WB4 (tungsten tetraboride) (P6_3/mmc, no. 194); PET-OMAD, Reuss's bound at 300 K, on a structure that the potential relaxed and DFT didn't; incompressibility: 247 GPa; vs experiment: WB4 (hexagonal hP10, P63/mmc): bulk modulus = 262.5 GPa (single crystal, 295 K, single-crystal X-ray diffraction under pressure to 54 GPa)
Bi2 Pd1 Sn3 Sr3, slab cut parallel to the (10-10) plane, thickness t ≈ 14 Å (ordered-cell indices), Ba substitution at the outermost Sr sites; r²SCAN; density of states within about 0.2 eV of the Fermi energy: 0.315 states/eV per atom
C10H6As4O4 (Fmmm, no. 69); r²SCAN+D3(BJ)-ATM; density of states within about 0.4 eV of the Fermi energy: 0.050 states/eV per atom
Cu2 Mo4 O16 Sr3 (P-4, no. 81); r²SCAN+U; ΔE_f: -2.24 eV per atom